DFT results

strontium orthovanadate in R-3m, under uniaxial strain of +1.5% in the [1-100] direction, other dimensions fixed
functional: PBEsol
calculated band gap E_g: 3.62 eV
experiment: unstrained Sr3V2O8 (rhombohedral, R-3m): optical gap 3.85 eV (fundamental absorption boundary, optical absorption)

F1 H4 N1 O4 S1 Sn1 in P2₁/c
functional: r²SCAN+rVV10
bulk modulus: 26 GPa

O8 P2 Rb1 V1 in P2₁/c, vacancy on the oxygen sublattice, site multiplicity 4, Wyckoff letter e, coordinates 0.04 0.02 0.9
functional: r²SCAN with HSE06 band edges
remark: further charges may be stable
(2+/1+) CTL above the VBM: 1.01 eV
(2+/1+) CTL below the CBM: 2.48 eV
(1+/0) CTL above the VBM: 2.47 eV
(1+/0) CTL below the CBM: 1.02 eV

Bi2 Ca1 O6 in P4₂/mnm, absolute temperature 600 K
functional: r²SCAN
κ_L: 4.0 W/mK
lattice thermal conductivity κ_pure of isotopically pure material: 4.0 W/mK
lattice thermal conductivity κ_L for 100 nm grains: 3.0 W/mK
lattice contribution to the thermal diffusivity: 1.4 mm²/s
isochoric heat capacity per unit volume: 2.76 MJ/(m³ K)
mode-heat-capacity-weighted average anharmonic linewidth as a percentage of frequency: 4.7

As2 Ba1 Ni6 in P4/mmm
functional: r²SCAN
V_zz(Ba): -9.19 ×10²¹ V/m²
asymmetry parameter η of the Ba EFG tensor: 0.00
Ba NQCC (absolute value): 52.4 MHz
highest Ba NQR frequency: 26.2 MHz
V_zz(As): 2.64 ×10²¹ V/m²
asymmetry parameter η of the As EFG tensor: 0.00

Mg1 S4 W1 in P2/c
functional: r²SCAN+rVV10
remark: doubtful: the gap is so narrow that the bands may be crossed or inverted
calculated smallest valence-to-conduction band gap at the same k-point: 0.097 eV

Br2 Li5 N1 in Immm
functional: r²SCAN
energy above the ground-state hull: 0.0 meV per atom
atomization energy per atom: 3.04 eV/atom
mass density: 2.52 g/cc

C1 Hf3 Sb1 in Cmcm
functional: r²SCAN
average QTAIM atomic volume of Hf: 15.4 Å^3
average QTAIM atomic volume of C: 14.7 Å^3
average QTAIM atomic volume of Sb: 28.9 Å^3

(310)-oriented Magnéli phase trivanadium pentoxide surface in P2/c
functional: r²SCAN
surface energy per unit area: 1.21 J/m2

C₂H₁₀CeCl₃O₃ in P-1
functional: r²SCAN+rVV10
elastic tensor component C44: 11.6 GPa
elastic tensor component C55: 3.1 GPa
elastic tensor component C66: 11.2 GPa
elastic tensor component C14: 1.3 GPa
elastic tensor component C15: -3.5 GPa
elastic tensor component C16: 2.7 GPa

NaBi(SeO4)2 in C2/m
functional: HSE06
calculated band gap E_g: 4.63 eV

S2 Sb2 Te1, sheet
functional: PBEsol
ionization energy: 5.76 eV

Au1 Ta1 in Cmme
functional: LAK
E_form: -0.05 eV/atom

At1 Se1 Ta1 in F-43m
functional: HSE06
calculated band gap E_g: 0.34 eV

Ga2 La1 Pd1 Pt2 in P-3m1
functional: r²SCAN
closest Pt–Ga contact distance: 2.53 angstrom
closest Pd–Ga contact distance: 2.76 angstrom
closest La–Pt contact distance: 3.20 angstrom

Cu15Ta3Nb2S20 in P-42m
functional: r²SCAN
V_zz(Nb): -0.076 ×10²¹ V/m²
asymmetry parameter η of the Nb EFG tensor: 0.32
Nb NQCC (absolute value): 0.591 MHz
highest Nb NQR frequency: 0.098 MHz

Ni8AlP2 in Immm
functional: r²SCAN
electronic density of states at the Fermi level N(E_F): 0.53 per eV per atom

Ga2 Ge2 Y1 in P-3m1, in the YAl₂Ge₂ lattice
functional: r²SCAN
DOS near E_F (about ±0.2 eV): 0.332 states/eV per atom
intraband plasma frequency ω_p (isotropic average): 4.736 eV
free-carrier plasma energy in the ab plane: 5.352 eV
intraband plasma energy for polarisation parallel to the c axis: 3.164 eV
orientation-averaged ρλ product: 17.44 10⁻¹⁶ Ω m²
resistivity–mean free path product in the basal plane: 14.09 10⁻¹⁶ Ω m²

Co3 Ge1 U2 in P6₃/mmc
functional: r²SCAN
interband part of Im ε(ω) at a photon energy of 0.5 eV: 56
interband part of Im ε(ω) at a photon energy of 0.75 eV: 45
interband part of Im ε(ω) at a photon energy of 1 eV: 47
interband part of Im ε(ω) at a photon energy of 1.25 eV: 46
interband part of Im ε(ω) at a photon energy of 1.5 eV: 42
interband part of Im ε(ω) at a photon energy of 2 eV: 36

TaPd2Zn in P4/mmm
functional: PBEsol
remark: without LO-TO splitting
top zone-centre optical mode: 211 cm⁻¹

stillwellite-type calcium borophosphate, electrons
functional: r²SCAN + SOC
highest power factor normalised by the relaxation time at 300 K: 3.0 ×10¹⁰ W/(m K² s)
highest power factor normalised by the relaxation time at 600 K: 8.2 ×10¹⁰ W/(m K² s)
highest power factor normalised by the relaxation time at 900 K: 14 ×10¹⁰ W/(m K² s)

YbBr2 in Pbca
functional: r²SCAN+rVV10
atomic volume: 28.6 Å3/atom
experiment: YbBr2 (Pnnm): volume 33.46 Å³/atom (diffraction)

antifluorite Mg₂Si(110)/orthorhombic Sr₂Nb₂O₇(010)
functional: r²SCAN+rVV10
W_sep: 0.71 J/m2
smallest cross-interface atomic separation: 1.76 angstrom

Al1 Hf2 Si2 in Immm
functional: HISS
calculated band gap E_g: 0.00 eV

(100)-oriented Mg1 Rb1 Sb1 surface in P4/nmm, t_film = 21.8 Å
functional: HSEsol+SOC
calculated band gap E_g: 1.34 eV

indium tantalate in Pnc2
functional: r²SCAN
upper limit of the phonon spectrum: 850 cm⁻¹
⟨ω_ph⟩: 363 cm⁻¹
Debye temperature from the mean phonon frequency: 697 K
widest phononic band gap: 0 cm⁻¹
vibrational energy at 0 K: 67.6 meV per atom
constant-volume specific heat capacity at 298 K: 0.316 kJ/(kg K)

Co6PtGe4 in P3m1, +1.5% biaxial strain in the (0001) plane
functional: LDA
magnetic moment: 0.27 μ_B/atom

Ba2 La1 O6 Re1 in Fm-3m
functional: r²SCAN
bare intraband plasma frequency ħω_p: 1.84 eV
energy of the lowest-lying plasmon: 0.89 eV
width of the transparency window above the plasmon: 2.49 eV
solar absorptivity of the opaque material: 83 %
T_lum (film thickness 10 nm): 95 %
interband ε_2 averaged over 800–2500 nm: 0.07

hexagonal InGaO₃, magnesium incorporated on the gallium sublattice, optimal growth conditions for forming the defect
functional: r²SCAN with HSE06 band edges
formation energy (charge +1, Fermi level at VBM): 1.67 eV
formation energy (charge 0, Fermi level at VBM): 1.82 eV
formation energy (charge -1, Fermi level at VBM): 3.08 eV

La1 O12 Ta4 in Im-3m
functional: r²SCAN
mass density: 7.16 g/cc
decomposition energy (negative if stable): 104 meV per atom
atomization energy per atom: 7.18 eV/atom
density of states at the Fermi energy: 0.20 per eV per atom

Ni2 Ru1 Sc4 in R-3m
functional: r²SCAN
electronic density of states at the Fermi level N(E_F): 0.53 per eV per atom

Au2 Te3 Zr1 in P2₁/m
functional: r²SCAN+rVV10
calculated band gap E_g: 0.00 eV